Calculated properties

crystal, space group, case, observed, functional, remark, result
NiAs₂O₆, "P-31m, trigonal", -, "ordered moment = 2.11 μB (for Ni, neutron powder diffraction)", RPBE, -, maximum local spin moment 1.638 μ_B
TbNbRu₂, "Fm-3m, cubic", "temperature: 300, doping: 20", -, a constant relaxation time in r2SCAN with spin-orbit coupling, -, thermopower at 300 K for electron doping of 10²⁰ cm⁻³ within the constant scattering time approximation -8 μV/K; Seebeck coefficient at 300 K and a hole concentration of 10²⁰ cm⁻³ in the constant relaxation time approximation -5 μV/K
UHfC₂, "I4₁/amd, tetragonal", -, -, r²SCAN, -, V/N 14.0 Å³/atom
Cu₃PaS₄, "P-43m, cubic", -, -, HSE06, -, calculated band gap E_g 1.56 eV
Hf₄CuP₄, "P-6m2, hexagonal", -, -, r²SCAN, -, mass per unit volume 9.86 g/cc; E_coh 5.95 eV/atom; total DOS at the Fermi energy 0.31 per eV per atom
RbBaPdS₇, "C2/m, monoclinic", -, -, r2SCAN+rVV10, -, V/N 25.6 Å³/atom
tantalum oxytrifluoride, "Immm, orthorhombic", -, -, r2SCAN+rVV10, -, mass per unit volume 6.72 g/cc; E_coh 6.11 eV/atom
HfTaNb2N4, P4mm, -, -, PET-OMat-S (machine-learned potential), -, lowest optical-branch frequency at the BZ center (negative for an imaginary mode) 65.23 1/cm
Li₃Mo₂Al₅, "P4/mmm, tetragonal", -, -, PBE, -, magnetization M 0.00 Bohr magnetons per atom
fluorite-type AuGa₂, -, "biaxial ε_∥ = -1.5%, (001) plane", "unstrained AuGa2 (Fm-3m): resistivity = 12.9 μΩ cm (293 K, quoted from Jan and Pearson)", r²SCAN, -, bulk resistivity at room temperature 10.0 μΩ-cm
Ti₄PbBi, "I4mm, tetragonal", -, -, r²SCAN, -, mass per unit volume 8.22 g/cc; E_coh 4.14 eV/atom; total DOS at the Fermi energy 0.68 per eV per atom
cubic boron arsenide, -, "biaxial ε_∥ = -1.2%, (111) plane", -, PBE, -, conduction-band effective mass 0.30 mₑ
InMoF₆, "Imma, orthorhombic", -, -, r²SCAN, -, mass per unit volume 3.18 g/cc; formation energy with respect to competing phases 29 meV per atom; E_coh 4.33 eV/atom
rutile zinc fluoride, "P4₂/mnm, tetragonal", at 16 GPa, ZnF2 (P42/mnm) at ambient pressure: highest zone-centre phonon = 522 cm⁻¹ (polarized Raman scattering at room temperature), PBEsol, without LO-TO splitting, highest optical phonon frequency at Γ 609 1/cm
HfV₂NbN₄, "P-6m2, hexagonal", -, -, PBEsol, doubtful, phonon-limited in-plane resistivity ρ_ab at 300 K 19.22 μΩ-cm; phonon contribution to the c-axis resistivity at 300 K 159.1 μΩ-cm; total EPC strength λ 0.209; 300 K electron mean free path 10.20 nm
27R-silicon carbide, -, "biaxial ε_∥ = +2%, (0001) plane", "unstrained SiC (27-layer polytype, R3m): volume = 10.34 Å³/atom (diffraction)", PBEsol, -, V/N 10.7 Å³/atom
L12 TiIr3, Pm-3m, -, -, vdW-DF2, -, K_0 231 GPa
β-hafnium nitride chloride, -, -, -, the Bethe-Salpeter equation (on r2SCAN's bands), -, BSE binding energy of the lowest singlet exciton 0.485 eV; singlet–triplet energy gap ΔE_ST 43.4 meV
AgRu₃, "I4/mmm, tetragonal", -, -, PBEsol, -, bulk resistivity at room temperature 25.4 μΩ-cm
KCo₂F₇, "P2₁/c, monoclinic", -, -, r²SCAN, -, enthalpy of formation -2.35 eV/atom
CsLaW2O8, P-3m1, -, -, r²SCAN, -, calculated band gap E_g 5.21 eV
BeB₂N₂, "P3m1, trigonal", -, -, HSE06, -, calculated smallest valence-to-conduction band separation at the same k-point 4.51 eV; mass per unit volume 3.05 g/cc
SbNbO4, P21/c, started as P21/c, "SbNbO4 (Pna21): band gap = 3.1 eV (powder, diffuse reflectance)", HSE06@PBE, -, calculated band gap E_g 3.71 eV
InAl₂P₃, "I-4m2, tetragonal", -, -, r²SCAN, -, conduction-band effective mass 0.33 mₑ
TiMo₆, "P-1, triclinic", "neutral C interstitial, periodic cell with 28 atoms", -, PBEsol, -, electronic density of states near the Fermi level (within about 0.4 eV) 0.616 states/eV per atom
Rb₃TlF₆, "Fm-3m, cubic", -, -, r2SCAN0, -, magnetization M 0.00 Bohr magnetons per atom
delafossite cuprous aluminate, "R-3m, rhombohedral", "(0001) plane strained biaxially by -3%, remaining dimensions unchanged", -, rSCAN, -, calculated band gap E_g 2.36 eV
CdSb₈As, "Cm, monoclinic", nonmagnetic calculation, -, r2SCAN+rVV10, -, V/N 28.6 Å³/atom
CaSn₃, "Pm-3m, cubic", -, volume = 26.49 Å³/atom (diffraction), r²SCAN, -, V/N 26.6 Å³/atom
RbSrI₃, "Pnma, orthorhombic", -, -, r²SCAN, -, mass per unit volume 3.86 g/cc; formation energy with respect to competing phases 7 meV per atom; E_coh 3.14 eV/atom
L12 LaPd₃, -, -, -, rSCAN, -, electronic density of states near the Fermi level (within about 0.4 eV) 0.250 states/eV per atom
lithium osmate, "R32, rhombohedral", -, -, r²SCAN, -, mass per unit volume 7.69 g/cc; formation energy with respect to competing phases 46 meV per atom; E_coh 5.12 eV/atom